Computed values

SrPd2P2 (I4/mmm, No. 139); PBEsol+DMFT; electronic heat capacity coefficient γ 4.115 mJ/(mol K²); vs experimental value: Sommerfeld coefficient 6.15 mJ/(mol K²) (by low-temperature heat capacity, on a single crystal)
Pd2Co2Ni2Si2Ge (Pm); PBEsol+DMFT; electronic heat capacity coefficient γ 19.143 mJ/(mol K²)
SrCuRhSb2 (P4/nmm, No. 129); PBEsol+DMFT; electronic heat capacity coefficient γ 5.645 mJ/(mol K²)
TaNiB (Cmcm, No. 63); PBEsol+DMFT; electronic heat capacity coefficient γ 3.051 mJ/(mol K²)
2H-vanadium diselenide (VSe2) (P63/mmc, No. 194); PBEsol+DMFT; electronic heat capacity coefficient γ 14.955 mJ/(mol K²)
layered LiMoO2 (R-3m, No. 166), pressure: 2 GPa; PBEsol+DMFT; electronic heat capacity coefficient γ 2.500 mJ/(mol K²)
CoPtCu5 (R3m), +1.2% biaxial strain in the (0001) plane; PBEsol+DMFT; electronic heat capacity coefficient γ 52.794 mJ/(mol K²)
Na2NiZnO4 (P2/m, No. 10), uniaxially strained by +1.2% along [100]; PBEsol+DMFT; electronic heat capacity coefficient γ 11.168 mJ/(mol K²)
Zn3CoN (P4/mmm, No. 123), uniaxially strained by -1% along [001]; PBEsol+DMFT; electronic heat capacity coefficient γ 9.100 mJ/(mol K²)
MoSi5C6 (P3m1, No. 156); PBEsol+DMFT; electronic heat capacity coefficient γ 4.03 mJ/(mol K²)
VSnPtSe6 (Cm, No. 8); PBEsol+DMFT; electronic heat capacity coefficient γ 47.664 mJ/(mol K²)
Rh2CoSe6 (C2/m, No. 12); PBEsol+DMFT; electronic heat capacity coefficient γ 7.380 mJ/(mol K²)
Z-phase TaCrN (P4/nmm, No. 129), +1% biaxial strain in (100), no Poisson relaxation; PBEsol+DMFT; electronic heat capacity coefficient γ 2.754 mJ/(mol K²)
Nd2CuO4 (I4/mmm); PBEsol+DMFT; electronic heat capacity coefficient γ 2.982 mJ/(mol K²)
NbAg2 (P6/mmm, No. 191), sheared by +3.38% between the [0001] and [1-100] axes; PBEsol+DMFT; electronic heat capacity coefficient γ 2.400 mJ/(mol K²)
PtPdAgIn (Cmm2, No. 35); PBEsol+DMFT; electronic heat capacity coefficient γ 2.540 mJ/(mol K²)
Hf3Ru2Ga (P4/mmm); PBEsol+DMFT; electronic heat capacity coefficient γ 8.502 mJ/(mol K²)
Ni7GaAs2 (I4/mmm, No. 139); PBEsol+DMFT; electronic heat capacity coefficient γ 12.59 mJ/(mol K²)
Pd2PtAg (P4/mmm, No. 123); PBEsol+DMFT; electronic heat capacity coefficient γ 15.688 mJ/(mol K²)
Co2Cu (I4/mcm, No. 140); PBEsol+DMFT; electronic heat capacity coefficient γ 111.48 mJ/(mol K²)
La5NiTe2 (Pbam), (010) surface, 6.3 Å film; PBEsol+DMFT; electronic heat capacity coefficient γ 30.480 mJ/(mol K²)
CaRhSb2 (R3m, No. 160), (11-20) face, 4.3 Å slab; PBEsol+DMFT; electronic heat capacity coefficient γ 10.052 mJ/(mol K²)
Ta3Ir4Co (P4/mmm), on the lattice of Ta3Ir4Al; PBEsol+DMFT; electronic heat capacity coefficient γ 50.952 mJ/(mol K²)
Ta2Ru (Fmmm); PBEsol+DMFT; electronic heat capacity coefficient γ 9.033 mJ/(mol K²)